What is the first ionization energy of barium? It is 5.21 eV.

In the gas phase, magnesium has a first ionization energy of 7.65 eV as a free atom.

The first ionization energy of the niobium atom is 6.76 eV.

For praseodymium, the first ionization energy is 5.47 eV.

Tables give the first ionization energy of No as 6.63 eV.

What is the first ionization energy of neon? It is 21.56 eV.